DFT results

We ran DFT-r2SCAN on TiW7 in Im-3m, #229 (remark: without LO-TO splitting) and found that its highest phonon wavenumber at q = 0 (without LO–TO splitting) is 316 cm^-1. We ran DFT-r2SCAN on AuH5Rb2 in I4mm, #107 (+3.6% biaxial (001) strain at constant perpendicular cell length) (remark: without LO-TO splitting) and found that its highest phonon wavenumber at q = 0 (without LO–TO splitting) is 2066 cm^-1. When As2Ga3N in P3m1, #156 ((10-10) in-plane biaxial strain of +1.2%) is calculated with MACE-MPA-0 (machine-learned potential) (remark: without LO-TO splitting), the highest phonon wavenumber at q = 0 (without LO–TO splitting) is 505 cm^-1. When As2AuIn3Te2 in P-4m2, #115 (pressure: 6 GPa) is calculated with DFT-r2SCAN (remark: without LO-TO splitting), the highest phonon wavenumber at q = 0 (without LO–TO splitting) is 237 cm^-1. We ran DFT-PBEsol on Cl4PdRb2 in P4/mmm, #123 (remark: without LO-TO splitting) and found that its highest phonon wavenumber at q = 0 (without LO–TO splitting) is 330 cm^-1. As measured, Li3O4V (Pmn21) has a highest zone-centre phonon of 884 cm⁻¹ (powder, infrared absorption). We ran DFT-r2SCAN on Li3O4V in Pmn2_1, #31 (remark: without LO-TO splitting) and found that its highest phonon wavenumber at q = 0 (without LO–TO splitting) is 852 cm^-1. When C3InNSn3 in Pm, #6 is calculated with DFT-r2SCAN (remark: without LO-TO splitting), the highest phonon wavenumber at q = 0 (without LO–TO splitting) is 659 cm^-1. We ran PET-OMat-S (machine-learned potential) on AgAl3Ti2 in Cmmm, #65 ((010) in-plane biaxial strain of -1.5%) (remark: without LO-TO splitting) and found that its highest phonon wavenumber at q = 0 (without LO–TO splitting) is 345 cm^-1. When YRh2NiB in P4/mmm is calculated with GAM (remark: without LO-TO splitting), the highest phonon wavenumber at q = 0 (without LO–TO splitting) is 591 cm^-1. We ran SevenNet-l3i5 (machine-learned potential) on CaS2 in Cmcm, #63 (remark: without LO-TO splitting) and found that its highest phonon wavenumber at q = 0 (without LO–TO splitting) is 459 cm^-1. We ran optB88-vdW on InNaTe2 in I-42d, #122 (remark: without LO-TO splitting) and found that its highest phonon wavenumber at q = 0 (without LO–TO splitting) is 181 cm^-1. We ran DFT-r2SCAN on Li7O6Ta in R3, #146 ((0001) in-plane biaxial strain of -2.4%) (remark: without LO-TO splitting) and found that its highest phonon wavenumber at q = 0 (without LO–TO splitting) is 780 cm^-1. We ran r²SCANh on Ca2Si2Sb3P in C2 (remark: without LO-TO splitting) and found that its highest phonon wavenumber at q = 0 (without LO–TO splitting) is 470 cm^-1. We ran DFT-r2SCAN on AgAsO4Zn in I-4, #82 (remark: without LO-TO splitting) and found that its highest phonon wavenumber at q = 0 (without LO–TO splitting) is 831 cm^-1. We ran DFT-r2SCAN on Ag7Zr6F31 in R-3 (remark: has imaginary modes; without LO-TO splitting) and found that its highest phonon wavenumber at q = 0 (without LO–TO splitting) is 577 cm^-1. When alpha-O2Se ((001) in-plane biaxial strain of -1%) is calculated with rVV10 (remark: without LO-TO splitting), the highest phonon wavenumber at q = 0 (without LO–TO splitting) is 868 cm^-1. When TaVMo2 in C2/m is calculated with DFT-PBEsol (remark: without LO-TO splitting), the highest phonon wavenumber at q = 0 (without LO–TO splitting) is 271 cm^-1. We ran DFT-r2SCAN on Hf2Sn in I4/mmm, #139 (remark: without LO-TO splitting) and found that its highest phonon wavenumber at q = 0 (without LO–TO splitting) is 154 cm^-1. When AgInMnTe3 in Cm, #8 is calculated with r²SCAN+rVV10 (remark: without LO-TO splitting), the highest phonon wavenumber at q = 0 (without LO–TO splitting) is 201 cm^-1. When AgRhW2 in I4/mmm, #139 is calculated with MACE-MPA-0 (machine-learned potential) (remark: without LO-TO splitting), the highest phonon wavenumber at q = 0 (without LO–TO splitting) is 207 cm^-1. Experimentally, unstrained AgAlO2 (3-layer polytype, R-3m) has a highest zone-centre phonon of 711 cm⁻¹ (powder, Raman). When delafossite AgAlO2 in R-3m, #166 ([0001]–[11-20] shear strain: +3%) is calculated with DFT-PBEsol (remark: without LO-TO splitting), the highest phonon wavenumber at q = 0 (without LO–TO splitting) is 693 cm^-1. When CHF2KO4S2 in P21/c is calculated with r²SCAN+rVV10 (remark: without LO-TO splitting), the highest phonon wavenumber at q = 0 (without LO–TO splitting) is 3184 cm^-1. When BPd in Cmcm, #63 is calculated with HISS (remark: without LO-TO splitting), the highest phonon wavenumber at q = 0 (without LO–TO splitting) is 936 cm^-1. We ran PET-OMat-S (machine-learned potential) on BiCa4IS2 in I4/mmm, #139 (remark: without LO-TO splitting) and found that its highest phonon wavenumber at q = 0 (without LO–TO splitting) is 222 cm^-1.